{"formula": "Sc3RhGa3", "sg": "C2/m", "xc": "r²SCAN", "volume [Å³ per atom]": 18.8}
{"formula": "AsP", "sg": "#164", "case": "at 6 gigapascals", "xc": "vdW-DF-C09", "volume [Å³ per atom]": 19.0}
{"formula": "Y5Si2Bi2", "sg": "#64", "xc": "r2SCAN+rVV10", "volume [Å³ per atom]": 26.6}
{"formula": "Sr2AgAu", "sg": "#38", "xc": "r²SCAN", "volume [Å³ per atom]": 30.4}
{"formula": "LaYRu2CSi2", "sg": "#8", "xc": "r²SCAN", "volume [Å³ per atom]": 17.9}
{"formula": "Mn4VPtC2", "sg": "#71", "xc": "HSE06", "volume [Å³ per atom]": 9.9}
{"formula": "carbon dioxide", "sg": "#62", "case": "at 3 gigapascals", "xc": "r2SCAN+D3(BJ)-ATM", "volume [Å³ per atom]": 11.8, "experimental value": "CO2 (Pa-3) at ambient pressure: volume = 14.82 Å³/atom (150 K, diffraction)"}
{"formula": "Zn(IO3)2·2H2O", "sg": "#2", "xc": "r2SCAN+rVV10", "volume [Å³ per atom]": 11.2}
{"formula": "ZnSn4SeTe4", "sg": "I4mm", "xc": "r²SCAN", "volume [Å³ per atom]": 29.9}
{"formula": "C5H4N2O3S2", "sg": "#2", "case": "at 1 gigapascals", "xc": "r2SCAN+D3(BJ)-ATM", "volume [Å³ per atom]": 10.4, "experimental value": "C5H4N2O3S2 (P-1) at ambient pressure: volume = 11.38 Å³/atom (293 K, diffraction)"}
{"formula": "Ti4Ta2Sn3C3", "sg": "#15", "xc": "r²SCAN", "volume [Å³ per atom]": 15.1}
{"formula": "blue gold (AuIn2)", "xc": "PET-MAD-S 1.6 (machine-learned potential)", "volume [Å³ per atom]": 23.7, "experimental value": "volume = 22.91 Å³/atom (diffraction)"}